Computed values

According to r²SCAN+rVV10, triclinic Pd(AsF₆)₂ [P-1, no. 2] has an isochoric heat capacity (50 K) of 66 J/(mol K), an isochoric heat capacity (100 K) of 134 J/(mol K), an isochoric heat capacity (200 K) of 234 J/(mol K), an isochoric heat capacity (298 K) of 288 J/(mol K), an isochoric heat capacity (600 K) of 346 J/(mol K) and an isochoric heat capacity (1000 K) of 363 J/(mol K).
According to r²SCAN, HfF4 [P21/c] has an isochoric heat capacity (50 K) of 14.5 J/(mol K), an isochoric heat capacity (100 K) of 44.0 J/(mol K), an isochoric heat capacity (200 K) of 84.5 J/(mol K), an isochoric heat capacity (298 K) of 102.5 J/(mol K), an isochoric heat capacity (600 K) of 118.0 J/(mol K) and an isochoric heat capacity (1000 K) of 122.5 J/(mol K). In experiments on HfF4 (C2/c), the heat capacity is 100.4 J/(mol K) (298.15 K).
According to r²SCAN, tetragonal RuIn₃ [P4₂/mnm, no. 136] has an isochoric heat capacity (50 K) of 40.8 J/(mol K), an isochoric heat capacity (100 K) of 73.2 J/(mol K), an isochoric heat capacity (200 K) of 91.6 J/(mol K), an isochoric heat capacity (298 K) of 96.0 J/(mol K), an isochoric heat capacity (600 K) of 98.8 J/(mol K) and an isochoric heat capacity (1000 K) of 99.6 J/(mol K). Experimentally, it has a heat capacity of 100 J/(mol K) (single crystal, 300 K, specific heat).
According to r²SCAN, trigonal Er₂O₂(CN₂) [P-3m1, no. 164] has an isochoric heat capacity (50 K) of 21.7 J/(mol K), an isochoric heat capacity (100 K) of 57.4 J/(mol K), an isochoric heat capacity (200 K) of 102.2 J/(mol K), an isochoric heat capacity (298 K) of 126.0 J/(mol K), an isochoric heat capacity (600 K) of 153.3 J/(mol K) and an isochoric heat capacity (1000 K) of 164.5 J/(mol K).
According to r²SCAN, monoclinic LaAu₂O₄ [C2/c, no. 15] has an isochoric heat capacity (50 K) of 37.1 J/(mol K), an isochoric heat capacity (100 K) of 74.9 J/(mol K), an isochoric heat capacity (200 K) of 122.5 J/(mol K), an isochoric heat capacity (298 K) of 144.9 J/(mol K), an isochoric heat capacity (600 K) of 165.9 J/(mol K) and an isochoric heat capacity (1000 K) of 171.5 J/(mol K).
At the r²SCAN+U level, orthorhombic MgNi₂O₃ [Immm, no. 71] shows an isochoric heat capacity (50 K) of 6.6 J/(mol K), an isochoric heat capacity (100 K) of 36.6 J/(mol K), an isochoric heat capacity (200 K) of 90.6 J/(mol K), an isochoric heat capacity (298 K) of 117.0 J/(mol K), an isochoric heat capacity (600 K) of 140.4 J/(mol K) and an isochoric heat capacity (1000 K) of 146.4 J/(mol K).
According to r²SCAN, triclinic K₃ReO₂(CN)₄ [P-1, no. 2] has an isochoric heat capacity (50 K) of 84 J/(mol K), an isochoric heat capacity (100 K) of 158 J/(mol K), an isochoric heat capacity (200 K) of 235 J/(mol K), an isochoric heat capacity (298 K) of 269 J/(mol K), an isochoric heat capacity (600 K) of 307 J/(mol K) and an isochoric heat capacity (1000 K) of 326 J/(mol K).
According to r²SCAN, D019 Fe₃Ge has an isochoric heat capacity (50 K) of 20.4 J/(mol K), an isochoric heat capacity (100 K) of 57.6 J/(mol K), an isochoric heat capacity (200 K) of 85.6 J/(mol K), an isochoric heat capacity (298 K) of 92.8 J/(mol K), an isochoric heat capacity (600 K) of 98.0 J/(mol K) and an isochoric heat capacity (1000 K) of 99.2 J/(mol K).
According to r²SCAN, orthorhombic CaAu [Cmcm, no. 63] has an isochoric heat capacity (50 K) of 25.0 J/(mol K), an isochoric heat capacity (100 K) of 39.8 J/(mol K), an isochoric heat capacity (200 K) of 46.8 J/(mol K), an isochoric heat capacity (298 K) of 48.4 J/(mol K), an isochoric heat capacity (600 K) of 49.6 J/(mol K) and an isochoric heat capacity (1000 K) of 49.8 J/(mol K).
At the r²SCAN level, TiNiGe [Pnma] shows an isochoric heat capacity (50 K) of 11.4 J/(mol K), an isochoric heat capacity (100 K) of 37.2 J/(mol K), an isochoric heat capacity (200 K) of 61.2 J/(mol K), an isochoric heat capacity (298 K) of 68.1 J/(mol K), an isochoric heat capacity (600 K) of 73.2 J/(mol K) and an isochoric heat capacity (1000 K) of 74.1 J/(mol K).
At the r²SCAN level, tetragonal RhTaO₄ [I4₁md, no. 109] shows an isochoric heat capacity (50 K) of 13.8 J/(mol K), an isochoric heat capacity (100 K) of 41.4 J/(mol K), an isochoric heat capacity (200 K) of 84.6 J/(mol K), an isochoric heat capacity (298 K) of 109.8 J/(mol K), an isochoric heat capacity (600 K) of 136.8 J/(mol K) and an isochoric heat capacity (1000 K) of 144.6 J/(mol K).
According to r²SCAN+rVV10, 3R-Lu₂CCl₂ has an isochoric heat capacity (50 K) of 28.5 J/(mol K), an isochoric heat capacity (100 K) of 67.0 J/(mol K), an isochoric heat capacity (200 K) of 99.0 J/(mol K), an isochoric heat capacity (298 K) of 111.0 J/(mol K), an isochoric heat capacity (600 K) of 121.0 J/(mol K) and an isochoric heat capacity (1000 K) of 123.5 J/(mol K).
According to r²SCAN+U, monoclinic FeRuO₄ [P2₁/c, no. 14] has an isochoric heat capacity (50 K) of 10.2 J/(mol K), an isochoric heat capacity (100 K) of 38.4 J/(mol K), an isochoric heat capacity (200 K) of 85.8 J/(mol K), an isochoric heat capacity (298 K) of 111.6 J/(mol K), an isochoric heat capacity (600 K) of 138.0 J/(mol K) and an isochoric heat capacity (1000 K) of 145.2 J/(mol K).
At the r²SCAN level, monoclinic FeOSe [P2₁/c, no. 14] shows an isochoric heat capacity (50 K) of 16.2 J/(mol K), an isochoric heat capacity (100 K) of 39.6 J/(mol K), an isochoric heat capacity (200 K) of 60.9 J/(mol K), an isochoric heat capacity (298 K) of 67.8 J/(mol K), an isochoric heat capacity (600 K) of 72.9 J/(mol K) and an isochoric heat capacity (1000 K) of 74.1 J/(mol K).
According to r²SCAN, tetragonal Sc₄TiN₅ [I4/mmm, no. 139] has an isochoric heat capacity (50 K) of 9 J/(mol K), an isochoric heat capacity (100 K) of 51 J/(mol K), an isochoric heat capacity (200 K) of 138 J/(mol K), an isochoric heat capacity (298 K) of 186 J/(mol K), an isochoric heat capacity (600 K) of 231 J/(mol K) and an isochoric heat capacity (1000 K) of 242 J/(mol K).
According to r²SCAN, cubic Ca₆Sn₂NH [Fm-3m, no. 225] has an isochoric heat capacity (50 K) of 70 J/(mol K), an isochoric heat capacity (100 K) of 139 J/(mol K), an isochoric heat capacity (200 K) of 195 J/(mol K), an isochoric heat capacity (298 K) of 217 J/(mol K), an isochoric heat capacity (600 K) of 239 J/(mol K) and an isochoric heat capacity (1000 K) of 246 J/(mol K).